Calculated properties

We ran r2SCAN+rVV10 on CdIn$_{2}$Cl$_{4}$ (Pbam, no. 55) and found that its volume per atom is 27.6 A^3/atom. We ran SevenNet-l3i5 (machine-learned potential) on MgCdZnTeO$_{6}$ (R3, no. 146) and found that its volume per atom is 11.8 A^3/atom. When LaYGaAl (Amm2, no. 38) is calculated with DFT-r2SCAN, the volume per atom is 27.0 A^3/atom. When Mn$_{7}$Pd$_{9}$ (I4/mmm, no. 139) is calculated with DFT-r2SCAN, the volume per atom is 14.8 A^3/atom. When CsGa3Te8Cl12 (R32) is calculated with r2SCAN+rVV10, the volume per atom is 35.0 A^3/atom. When AcCdIO$_{6}$ (P312, no. 149) is calculated with DFT-r2SCAN, the volume per atom is 15.3 A^3/atom. We ran DFT-PBEsol on CdV$_{2}$O$_{6}$ (Amm2, no. 38) and found that its volume per atom is 17.1 A^3/atom. Experiment gives CdV2O6 (C2/m) a volume of 12.01 Å³/atom (diffraction). When Cu$_{2}$SnBi (P$\bar{6}$m2, no. 187) is calculated with PET-MAD-S 1.6 (machine-learned potential), the volume per atom is 20.0 A^3/atom.